Computed values

According to r²SCAN, Sc2Pd2Ga3Al in Cm has a mean atomic volume of 16.9 Å3/atom.

According to r²SCAN+rVV10, monoclinic Cs2PbZn2S4 (cesium lead zinc sulfide) in C2/m has a mean atomic volume of 27.1 Å3/atom.

According to r²SCAN+rVV10, double perovskite ReSr2LiO6 in I4/m has a mean atomic volume of 12.0 Å3/atom.

According to r²SCAN+U+rVV10, monoclinic TlCoIrCl6 (thallium cobalt iridium chloride) in C2 has a mean atomic volume of 26.2 Å3/atom.

At the r²SCAN level, hexagonal Zr-Ru-Al compound Zr2RuAl3 in P6_3/mmc shows a mean atomic volume of 17.1 Å3/atom.

According to GGA-PBEsol, monoclinic TaWS5 (tantalum tungsten sulfide) in C2/c (at 4.5 GPa) has a mean atomic volume of 20.0 Å3/atom.

At the LDA level, chalcopyrite magnesium silicon phosphide shows a mean atomic volume of 20.3 Å3/atom. Measurements on it find a volume of 20.65 Å³/atom (diffraction).

According to r²SCAN, trigonal Ba-La-Co compound BaLa2Co in P-3m1 has a mean atomic volume of 37.0 Å3/atom.

According to r²SCAN+rVV10, CdH2SeBr2 in Cmc21 has a mean atomic volume of 22.5 Å3/atom.

At the r²SCAN level, RhAuBi2 in P-3m1 shows a mean atomic volume of 23.4 Å3/atom.

According to r²SCAN+rVV10, tetragonal BaPbSnBr6 (barium lead tin bromide) in P4_2nm has a mean atomic volume of 39.4 Å3/atom.

At the PBEsol+D3 level, cubic ordered Cs0.75Na0.25Au in Pm-3m shows a mean atomic volume of 35.0 Å3/atom.

According to AM05+SOC, NbRu2Ti in Fm-3m has a mean atomic volume of 14.8 Å3/atom.

According to LDA, tetragonal K2NaOCl in P4/mbm has a mean atomic volume of 22.3 Å3/atom.

At the HSE06+D3(BJ) level, monoclinic C10H4F3NO2S in P2_1/c (at 6 GPa) shows a mean atomic volume of 8.9 Å3/atom. Measurements on C10H4F3NO2S (P21/c) at ambient pressure find a volume of 11.35 Å³/atom (120 K, diffraction).

According to vdW-DF2, hexagonal NiTaP2 (nickel tantalum phosphide) in P6_3/mmc has a mean atomic volume of 15.4 Å3/atom.

According to r²SCAN, orthorhombic Fe-Pd-Pt compound FePd3Pt2 in Cmmm has a mean atomic volume of 14.7 Å3/atom.

At the GGA-PBEsol level, orthorhombic GaAl2Ag3Sc3Li3 in Imm2 shows a mean atomic volume of 16.3 Å3/atom.

At the r²SCAN level, monoclinic HfSnF6 (hafnium tin fluoride) in C2/m shows a mean atomic volume of 20.5 Å3/atom.

According to r²SCAN, rhombohedral Y-Ti-Fe compound YTi3Fe8 in R3m has a mean atomic volume of 14.2 Å3/atom.

At the GGA-PBEsol level, tetragonal ordered AlP0.25As0.5Sb0.25 in P-42m (-1.2% uniaxial strain along [110]) shows a mean atomic volume of 23.6 Å3/atom.

At the r²SCAN+rVV10 level, C18H16FeNO3Re in P-1 shows a mean atomic volume of 10.0 Å3/atom.

According to r²SCAN+rVV10, monoclinic YRb3As2S8 in P2_1 has a mean atomic volume of 27.4 Å3/atom.

According to HSE, hexagonal YPtAs (yttrium platinum arsenide) in P6_3mc has a mean atomic volume of 20.0 Å3/atom.